Calculated properties

orthorhombic Ru₂LaGe₂N in Fmmm, no. 69
functional: r²SCAN
volume: 17.4 Å³/atom

Ba2Tl2O5 in Ima2, +1.2% biaxial strain in the (001) plane
functional: r²SCAN
volume: 18.5 Å³/atom
experiment: unstrained Ba2Tl2O5 (Pnma): volume = 18.17 Å³/atom (diffraction)

monoclinic C₈H₂Cl₄O₄ in C2/m, no. 12, P = 3 GPa
functional: BEEF-vdW
volume: 13.3 Å³/atom

Mg3CdIn5Ga3S16 in P1
functional: r²SCAN
volume: 21.2 Å³/atom

Pd8In2Te in P4/mmm
functional: r²SCAN
volume: 16.9 Å³/atom

monoclinic AuIrBa₃ in P2₁/m, no. 11
functional: r²SCAN
volume: 36.9 Å³/atom

tetragonal In₅RuLu in P4/mmm, no. 123
functional: MS1
volume: 22.2 Å³/atom

cubic Laves phase Ir₂Pu
functional: r²SCAN
volume: 18.0 Å³/atom
experiment: volume = 17.70 Å³/atom (diffraction)

rhombohedral Mg₁₇Ba₂ in R3̄m, no. 166
functional: r²SCAN
volume: 26.6 Å³/atom

triclinic SnFe₂CdAg₄O₈ in P1, no. 1
functional: r²SCAN
volume: 14.9 Å³/atom

tetragonal GaPtCoTi in I4̄m2, no. 119
functional: TM
volume: 13.4 Å³/atom

orthorhombic calcium tantalum oxynitride (CaTaO₂N) in Pmc2₁, no. 26
functional: revTPSS
volume: 12.3 Å³/atom

monoclinic CrCsP₂S₇ in C2, no. 5
functional: r²SCAN
volume: 26.1 Å³/atom
experiment: volume = 24.93 Å³/atom (290 K, diffraction)

orthorhombic UTlSbO₆ in Imma, no. 74
functional: r²SCAN
volume: 17.4 Å³/atom

KNiRhF6 in Imma
functional: r2SCAN+U
volume: 14.9 Å³/atom

tetragonal Pt₄TaMg₂Si₃ in P4̄m2, no. 115
functional: PBEsol
volume: 16.7 Å³/atom